Computed values

With r2SCAN+rVV10, we obtain for the mercury iridium fluoride Hg2IrF6 (P42/mnm) an E_coh per atom of 3.09 eV atom⁻¹, a crystallographic density Dx of 6.67 g/cm^3 and a heat of formation with spin-orbit effects included of -1.504 eV atom⁻¹. With DFT-r2SCAN, we obtain for the yttrium molybdenum nitride YMoN2 (Pnma) a stiffness matrix element C44 of 154 GPa, a stiffness matrix element C55 of 108 GPa and a stiffness matrix element C66 of 137 GPa. As measured, Cs3Mo2O6F3 (P63/mmc) has a volume of 19.06 Å³/atom (diffraction). Calculations on Cs3Mo2O6F3 (P63/mmc) with DFT-r2SCAN yield a V/N of 19.4 Å3/atom. With HSE06 with spin–orbit coupling, we obtain for Al0.9375Ga0.0625As/In0.1875Ga0.8125P0.8125Sb0.1875 on GaAs(001) a conduction-band offset (In0.1875Ga0.8125P0.8125Sb0.1875 minus Al0.9375Ga0.0625As) of 0.157 eV, a valence-band offset (Al0.9375Ga0.0625As minus In0.1875Ga0.8125P0.8125Sb0.1875) of -0.440 eV, a calculated band gap of Al0.9375Ga0.0625As of 1.968 eV and a calculated band gap of In0.1875Ga0.8125P0.8125Sb0.1875 of 1.684 eV. With r2SCAN+rVV10, we obtain for C9H20LiN3O2S (P-1) an electron effective mass of 27.00 m0. Calculations on half-Heusler MgCuBi with DFT-r2SCAN yield a Drude plasma energy ħΩ_p of 3.37 eV, a vF,rms of 7.89 ×10⁵ m/s and a product of resistivity and mean free path of 35.0 ×10⁻¹⁶ Ω m². Calculations on a neutral Ga vacancy in Mn4GaGeC2 (P-6m2) (Ga-rich) with DFT-r2SCAN yield a defect formation energy of 1.94 eV. With r2SCAN+rVV10, we obtain for C10H7N3O (P-1) an electron effective mass of 4.00 m0.